Calculations on monoclinic Co4 Mn1 S8 in C2/m with DFT-r2SCAN yield an isochoric molar heat capacity at 50 K of 38 J/(mol K), an isochoric molar heat capacity at 100 K of 131 J/(mol K), an isochoric molar heat capacity at 200 K of 246 J/(mol K), an isochoric molar heat capacity at 298 K of 285 J/(mol K), an isochoric molar heat capacity at 600 K of 313 J/(mol K) and an isochoric molar heat capacity at 1000 K of 320 J/(mol K).
With harmonic phonons (r²SCAN, with PBEsol+U's Born charges), we obtain for rhombohedral Cu1 O6 Sc3 in R3 a r2SCAN first phonon gap ω$_{top}$/ω$_{bottom}$ (no gap = 1) of 1, a r2SCAN ZPE of 66.9 meV atom⁻¹, a S$_{vib}$(298 K, r2SCAN) of 168 J/(mol K) and a harmonic vibrational heat capacity at 298 K calculated with r2SCAN of 192 J/(mol K).
Calculations on cubic La1 P3 Sr3 in P2$_{1}$3 with r²SCAN+rVV10 yield an isochoric molar heat capacity at 50 K of 58.8 J/(mol K), an isochoric molar heat capacity at 100 K of 117.6 J/(mol K), an isochoric molar heat capacity at 200 K of 155.4 J/(mol K), an isochoric molar heat capacity at 298 K of 165.9 J/(mol K), an isochoric molar heat capacity at 600 K of 172.2 J/(mol K) and an isochoric molar heat capacity at 1000 K of 173.6 J/(mol K).
With PBEsol+DMFT, we obtain for monoclinic B4 Fe1 W3 in Pc a coefficient of the T-linear term in the electronic heat capacity of 24.360 mJ/(mol K²).
Calculations on Cs2Mo3O9(SeO3) in P63 with DFT-r2SCAN yield an isochoric molar heat capacity at 50 K of 88 J/(mol K), an isochoric molar heat capacity at 100 K of 171 J/(mol K), an isochoric molar heat capacity at 200 K of 281 J/(mol K), an isochoric molar heat capacity at 298 K of 340 J/(mol K), an isochoric molar heat capacity at 600 K of 410 J/(mol K) and an isochoric molar heat capacity at 1000 K of 434 J/(mol K).
With DFT-r2SCAN, we obtain for LaRu2Al3 in Cmcm a hull distance of 88 meV atom⁻¹, a cohesion energy of 5.13 eV per atom, a Fermi-level density of states of 0.64 per eV per atom, a Sommerfeld constant without mass enhancement of 9.06 mJ/(mol K²) and a mass density of 6.29 g/cm^3.
Calculations on tetragonal Rh2 Ta1 Ti1 in P4/mmm with DFT-r2SCAN yield a hull distance of 13 meV atom⁻¹, a cohesion energy of 6.55 eV per atom, a Fermi-level density of states of 0.40 per eV per atom, a Sommerfeld constant without mass enhancement of 3.80 mJ/(mol K²), a mass density of 11.92 g/cm^3 and a formation enthalpy with spin-orbit coupling of -0.669 eV per atom.
Calculations on monoclinic Co1 Er3 Si3 in C2/m with DFT-r2SCAN yield a hull distance of 2 meV atom⁻¹, a Fermi-level density of states of 0.56 per eV per atom, a Sommerfeld constant without mass enhancement of 9.24 mJ/(mol K²), a mass density of 8.07 g/cm^3 and a net magnetisation without the 4f contribution of 0.00 μB per formula unit.
With PBEsol+DMFT, we obtain for 1T-niobium ditelluride (NbTe2) a coefficient of the T-linear term in the electronic heat capacity of 5.535 mJ/(mol K²). Experiment gives NbTe2 (C2/m) a Sommerfeld coefficient of 3 mJ/(mol K²).
With DFT-r2SCAN, we obtain for CuAl2 with Co on 3 of 8 Cu sites (remark: it fails the test of stability) a volume change on formation from the elements of -2.55 %, an energy of formation ΔE$_{f}$ of -0.225 eV/atom and a formation energy relative to competing phases of 0.066 eV/atom.
With DFT-r2SCAN, we obtain for D024 HfPd3 in P63/mmc a hull distance of 0.0 meV atom⁻¹, a cohesion energy of 5.55 eV per atom, a Fermi-level density of states of 0.15 per eV per atom, a Sommerfeld constant without mass enhancement of 1.44 mJ/(mol K²), a mass density of 13.1 g/cm^3 and a formation enthalpy with spin-orbit coupling of -0.881 eV per atom. As measured, it has a formation enthalpy of -354 kJ/mol.
With DFT-r2SCAN, we obtain for triclinic Fe3 Zn2 in P$\bar{1}$ a hull distance of 43 meV atom⁻¹, a cohesion energy of 3.36 eV per atom, a Fermi-level density of states of 0.43 per eV per atom, a Sommerfeld constant without mass enhancement of 5.05 mJ/(mol K²) and a mass density of 7.93 g/cm^3.
Calculations on orthorhombic Ba1 Cu3 O4 in Cmmm with PBEsol+DMFT yield a coefficient of the T-linear term in the electronic heat capacity of 24.144 mJ/(mol K²).
Calculations on CdI2-type rhodium ditelluride (RhTe2) with r²SCAN+rVV10, harmonic, at constant volume yield a harmonic vibrational heat capacity at 298 K calculated with r2SCAN of 72.3 J/(mol K).
With DFT-r2SCAN, we obtain for Ca2Ni2Rh3B4 in Fmmm a hull distance of 28 meV atom⁻¹, a cohesion energy of 5.52 eV per atom, a Fermi-level density of states of 0.33 per eV per atom, a Sommerfeld constant without mass enhancement of 8.6 mJ/(mol K²) and a mass density of 6.37 g/cm^3.
With DFT-r2SCAN, we obtain for orthorhombic Cu3 La4 Si1 in Pmm2 a hull distance of 45 meV atom⁻¹, a cohesion energy of 4.31 eV per atom, a Fermi-level density of states of 0.84 per eV per atom, a Sommerfeld constant without mass enhancement of 15.84 mJ/(mol K²) and a mass density of 6.31 g/cm^3.
With DFT-r2SCAN, we obtain for monoclinic Bi1 O2 Rb1 in C2/c a phonon entropy at 50 K of 24.0 J/(mol K), a phonon entropy at 100 K of 55.2 J/(mol K), a phonon entropy at 200 K of 101.6 J/(mol K), a phonon entropy at 298 K of 134.8 J/(mol K), a phonon entropy at 600 K of 199.6 J/(mol K) and a phonon entropy at 1000 K of 249.2 J/(mol K).
Calculations on orthorhombic Ge1 Hf1 S3 in Pnma with a learned potential, harmonic, at constant volume, without any electrons' part, on a structure that the potential relaxed and DFT didn't yield a harmonic phonon heat capacity at 298 K calculated with a machine-learned potential of 113.5 J/(mol K).
With PBEsol+DMFT, we obtain for cubic niobium (Nb) in Im$\bar{3}$m a coefficient of the T-linear term in the electronic heat capacity of 3.906 mJ/(mol K²). In experiments on it, the Sommerfeld coefficient is 7.79 mJ/(mol K²) (bcc).
With PBEsol+DMFT, we obtain for tetragonal Ru2 Si4 Ti1 V1 in P4/mmm a coefficient of the T-linear term in the electronic heat capacity of 13.408 mJ/(mol K²).
With PBEsol+DMFT, we obtain for tetragonal Ga5 Pt1 Ru4 in P4/mmm a coefficient of the T-linear term in the electronic heat capacity of 23.76 mJ/(mol K²).
With PBEsol+DMFT, we obtain for tetragonal As1 B4 Mo10 P1 in I422 a coefficient of the T-linear term in the electronic heat capacity of 29.12 mJ/(mol K²).
Calculations on cubic MgTi$_{2}$O$_{4}$ (+1% [001] uniaxial strain) with PBEsol+DMFT yield a coefficient of the T-linear term in the electronic heat capacity of 20.496 mJ/(mol K²).
With DFT-PBEsol, we obtain for tetragonal Au3 Ta1 in P4/mmm a lowest optical phonon frequency at Γ (imaginary shown as negative) of 66.30 cm^-1, a mean linear expansion coefficient α at 300 K of 10.91 ×10⁻⁶ K⁻¹, a macroscopic Grüneisen parameter at 300 K of 2.581, an isobaric heat capacity at 300 K of 101.48 J/(mol K) and an entropy (298.15 K) of 176.00 J/(mol K).
With DFT-r2SCAN, we obtain for Tm5Si2Sb2 in Cmce (remark: 4f levels left out) a hull distance of 0.0 meV atom⁻¹, a Fermi-level density of states of 0.58 per eV per atom, a Sommerfeld constant without mass enhancement of 12.42 mJ/(mol K²), a mass density of 8.56 g/cm^3 and a formation enthalpy with spin-orbit coupling of -1.042 eV per atom.
Calculations on cubic O1 Ti3 Zn2 in P4$_{1}$32 with r²SCAN, harmonic yield a S$_{vib}$(298 K, r2SCAN) of 148.2 J/(mol K), a highest q = 0 phonon frequency from the analytic part of the r2SCAN dynamical matrix of 489 cm^-1, a frequency of the leading phonon instability in r²SCAN (negative, 0 if no mode is unstable) of 0 cm^-1, a lowest Γ-point optical phonon frequency (r2SCAN, negative if imaginary) of 123 cm^-1, an average phonon frequency (r2SCAN) of 245 cm^-1 and a r2SCAN ZPE of 45.5 meV atom⁻¹.
Calculations on orthorhombic Al1 Fe6 Hf5 in Immm with DFT-r2SCAN yield a hull distance of 143 meV atom⁻¹, a cohesion energy of 5.42 eV per atom, a Fermi-level density of states of 0.23 per eV per atom, a Sommerfeld constant without mass enhancement of 6.5 mJ/(mol K²), a mass density of 11.9 g/cm^3 and a formation enthalpy with spin-orbit coupling of -0.149 eV per atom.
With DFT-r2SCAN, we obtain for C14 TbOs$_{2}$ (remark: 4f levels left out) a hull distance of 0.0 meV atom⁻¹, a Fermi-level density of states of 0.99 per eV per atom, a Sommerfeld constant without mass enhancement of 6.99 mJ/(mol K²), a mass density of 16.68 g/cm^3 and a formation enthalpy with spin-orbit coupling of -0.385 eV per atom.
With PBEsol+DMFT at 600 K with a fixed double counting, we obtain for Zr3Cu3C in Fd-3m a minimum of the magnetic-ion character at the VBM and at the CBM (DMFT, 0 if gapless or if the gap is set by a wide band) of 0.00 % and an electronic heat capacity coefficient by DMFT of 9.66 mJ/(mol K²).
Calculations on tetragonal Cu2 In1 La2 Pd5 in P4/mbm with DFT-r2SCAN yield a hull distance of 19 meV atom⁻¹, a cohesion energy of 4.52 eV per atom, a Fermi-level density of states of 0.33 per eV per atom, a Sommerfeld constant without mass enhancement of 7.7 mJ/(mol K²) and a mass density of 9.56 g/cm^3.
With DFT-r2SCAN, we obtain for triclinic Ni3 Pt2 in P$\bar{1}$ a hull distance of 39 meV atom⁻¹, a cohesion energy of 5.14 eV per atom, a Fermi-level density of states of 0.91 per eV per atom, a Sommerfeld constant without mass enhancement of 10.70 mJ/(mol K²), a mass density of 14.77 g/cm^3 and a formation enthalpy with spin-orbit coupling of -0.070 eV per atom.
With DFT-r2SCAN, we obtain for tetragonal Ir2 Ti1 Zr1 in P4/mmm a hull distance of 50 meV atom⁻¹, a cohesion energy of 7.11 eV per atom, a Fermi-level density of states of 0.64 per eV per atom, a Sommerfeld constant without mass enhancement of 6.00 mJ/(mol K²), a mass density of 13.42 g/cm^3 and a formation enthalpy with spin-orbit coupling of -0.943 eV per atom.